formula & space group & case & experimental value & method & remark & net magnetization [μB/atom] \\
\hline
CoIr3 & P4/mmm & - & - & PBEsol & - & 0.00 \\
Cu2Te3 & Pmma & - & - & r2SCAN & - & 0.00 \\
PbFCl-type CaHCl & P4/nmm & - & - & r2SCAN+rVV10 & - & 0.00 \\
monoclinic KCeAuTe₃ & P2₁/m & - & - & r2SCAN+rVV10 & - & 0.00 \\
Y3O4F & C2/c & - & - & r2SCAN & - & 0.00 \\
tetragonal ScFe₄As₂ & P4₂/mnm & - & - & HSE06 & - & 1.50 \\
monoclinic PdCrS₄ & P2/m & - & - & r2SCAN+rVV10 & - & 0.41 \\
cubic TaCo₃S₄ & P4̄3m & - & - & HSE06 & not the ground state & 0.75 \\
monoclinic PtPd₂Ni₆ & C2/m & constrained to the PtPd₂Cu₆ lattice & - & HSE06 & - & 0.78 \\
Ca3La & P4/nmm & - & - & r2SCAN & the magnetic order is undecided & 0.03 \\
Ag2BeGeS4 & I-4 & - & - & r2SCAN+rVV10 & - & 0.00 \\
Cs2Ba4Zn5Sn29 & R3 & - & - & r2SCAN+rVV10 & - & 0.00 \\
orthorhombic In₄Se₃ & Pnnm & - & - & r2SCAN+rVV10 & - & 0.00 \\
cubic Y₂V₂O₇ & Fd3̄m & ε_biax = +0.75% in the (111) plane & - & HSE06 & - & 0.18 \\
orthorhombic LiZnGaO₃ & Cmc2₁ & - & - & HSE06 & - & 0.00 \\
orthorhombic Sr₂NiPd₂ & Immm & - & - & r2SCAN & - & 0.00 \\
NaCl-type PuSb & - & - & net moment = 0.335 μB/atom (by magnetisation measurements) & r2SCAN+rVV10 & - & 0.00 \\
FrTiVF6 & Imma & - & - & r2SCAN+U & - & 0.44 \\
MnS2 & R-3m & - & - & HSE06 & - & 1.00 \\
tetragonal FePt₂Ni & P4/mmm & - & - & LDA & - & 1.11 \\
Zr2Co2Ag & C2/m & - & - & HSE06 & doubtful: it relaxed to a cell whose proportions differ from the given one's by over 8% & 0.26 \\
monoclinic Fe₂Pd₅ & C2/c & - & - & r2SCAN & - & 1.18 \\
cubic UO₂ & Fm3̄m & - & - & r2SCAN+U & - & 0.00 \\
orthorhombic CaMn₂O₅ & Pmmn & under uniaxial strain of +2% in the [001] direction & - & M06-SX & - & 0.00 \\